Simulation summary

Crystal & Space group & Theory & λ$_{ep}$ & Electron MFP at room temperature [nm] & expt. \\
\hline
Ta2Mo2CN3 & Pm & r2SCAN & 0.294 & 8.815 & - \\
Zr2O & Pnnm & r2SCAN & 0.318 & 6.615 & - \\
orthorhombic OsB2 & Pmmn & PBEsol & 0.466 & 6.726 & electron–phonon coupling constant = 0.41 (orthorhombic, ceramic, by McMillan's formula, heat capacity and Tc) \\
Nb$_2$Al$_3$ & Fdd2, no. 43 & r2SCAN & 0.588 & 2.877 & - \\
Ca$_2$ZnSi & Amm2, no. 38 & r2SCAN & 0.241 & 8.956 & - \\